| Element | Atomic electron affinity (eV) |
|---|---|
| xenon | unbound |
| molybdenum | 0.75 |
| bismuth | 0.94 |